DFT results

- perovskite RbMnF3 (space group Pm-3m): HSEsol static dielectric constant 8.4; vs experiment: static permittivity 7.1 (single crystal, infrared reflectivity at room temperature)
- NaInSi2O6 (space group C2/c): DFT (r2SCAN) In 5s orbital occupancy per atom 0.5, centre of gravity of the occupied In 5s states with respect to the top of the valence band -5.36 eV, In 5p orbital occupancy per atom 0.7, centre of gravity of the occupied In 5p states with respect to the top of the valence band -3.59 eV, Si 3p orbital occupancy per atom 0.9, centre of gravity of the occupied Si 3p states with respect to the top of the valence band -4.26 eV
- ZnPt2Pd9 (space group P4/mmm): DFT (r2SCAN) ρλ figure of merit along the worst transport axis 11.8 ×10⁻¹⁶ Ω m², transport spin polarization 15 %
- HfFeSi2 (space group Immm), Hf 4f core level, reference: hafnium, in space group 194: DFT (r2SCAN) binding energy E_B (E_F = 0) 14.11 eV, chemical shift of the core level -0.09 eV, initial-state contribution to the core-level shift -0.26 eV, final-state contribution to the core-level shift 0.17 eV